- ordered SnS<sub>0.5</sub>Te<sub>0.5</sub> (space group R-3m), at 2 GPa: LDA volume 25.7 Å³/atom
- Sr<sub>2</sub>Nb<sub>4</sub>O<sub>7</sub> (space group I4/mmm): r2SCAN volume 13.8 Å³/atom
- ordered MgTe<sub>0.75</sub>Se<sub>0.25</sub> (space group P6<sub>3</sub>mc): PBEsol volume 31.4 Å³/atom
- CoNiAlSi<sub>2</sub> (space group P2/m), 1 + 1 superlattice: r2SCAN volume 12.3 Å³/atom
- LuGaTe<sub>3</sub> (space group Cmc2<sub>1</sub>): HSE06+D3(BJ) volume 31.2 Å³/atom
- Mn<sub>6</sub>TaO<sub>12</sub> (space group R-3): r2SCAN+U volume 10.6 Å³/atom
- InBi<sub>3</sub>Se<sub>2</sub>Te<sub>4</sub> (space group Imm2): GFN1-xTB (tight binding) (remark: doubtful: it relaxed to a cell whose proportions differ from the given one's by over 8%) volume 27.9 Å³/atom
- Sr<sub>3</sub>SnGe<sub>2</sub>F<sub>18</sub> (space group Immm): PBEsol volume 19.4 Å³/atom
- Cu3Al (space group P63/mmc): r2SCAN volume 12.1 Å³/atom
- TlAtO<sub>3</sub> (space group R3m): r2SCAN volume 17.5 Å³/atom
- CuCoSnSe4 (space group Imma), +3% biaxial strain in the (001) plane: r2SCAN volume 21.5 Å³/atom
- Cu2CoSeO6 (space group P-1): r2SCAN+U volume 10.3 Å³/atom
- ZrTiN2 (space group R-3m): OFR2 volume 10.7 Å³/atom
- HfAuAl (space group F-43m): r2SCAN volume 20.3 Å³/atom
- AsTe (space group Fm-3m): AM05 volume 25.7 Å³/atom
- Cs<sub>3</sub>C<sub>14</sub> (space group R-3): r2SCAN+rVV10 volume 13.1 Å³/atom
- Sr<sub>2</sub>MgHfS<sub>5</sub> (space group Cmc2<sub>1</sub>): r2SCAN volume 23.6 Å³/atom
- Mn<sub>5</sub>Ge<sub>3</sub>Br<sub>16</sub> (space group Cm): r2SCAN+U+rVV10 volume 27.8 Å³/atom
- BaPd<sub>2</sub>Sn (space group R-3m): AM05 volume 25.4 Å³/atom
- FeTi<sub>3</sub>Sb<sub>2</sub>(PO<sub>4</sub>)<sub>6</sub> (space group R3): r2SCAN+U volume 13.4 Å³/atom
- Ti2Pd3Au (space group P4mm): r2SCAN volume 15.6 Å³/atom
- HgW<sub>2</sub>S<sub>4</sub> (space group P-3m1): r2SCAN volume 20.2 Å³/atom
- PbSi<sub>7</sub>C<sub>8</sub> (space group F-43m): r2SCAN volume 11.2 Å³/atom
- Au2TlSn2 (space group I4/mmm): r2SCAN+rVV10 volume 25.5 Å³/atom
- Sr3TlN (space group P6_3/mmc): r2SCAN+rVV10 volume 30.5 Å³/atom
- RbTl<sub>2</sub>VBr<sub>8</sub> (space group P2/m): r2SCAN+rVV10 volume 32.1 Å³/atom
- Rb4AsBr (space group C2/c): r2SCAN+rVV10 volume 45.3 Å³/atom
- Pb3HgSe3Te (space group R3m): GFN1-xTB (tight binding) volume 26.2 Å³/atom
- SrAlPuO<sub>6</sub> (space group P-31c): r2SCAN+U volume 14.0 Å³/atom
- B2 LaSb: PET-OMat-S (machine-learned potential) volume 31.3 Å³/atom; vs lab value: LaSb (Fm-3m): volume = 34.17 Å³/atom (diffraction)
- La<sub>2</sub>HfSe<sub>5</sub> (space group Pnma): r2SCAN volume 25.0 Å³/atom
- ordered Ni<sub>3</sub>Ga<sub>0.75</sub>Al<sub>0.25</sub> (space group P4/mmm): r2SCAN volume 11.1 Å³/atom